Laboratory data

[experimental] Pb2CS2O6 (Pnma, Z = 4, diffraction): volume of the unit cell = 657.4 Å³
[experimental] Cs4Nb11O30 (R-3m, hexagonal axes, Z = 3, diffraction): volume of the unit cell = 2112 Å³
[experimental] SnH3CPO3 (P21/c, 36 atoms per cell, 293 K, diffraction): volume of the unit cell = 459.3 Å³
[experimental] LaGeAu (P63mc, 6 atoms per cell, diffraction): volume of the unit cell = 140.7 Å³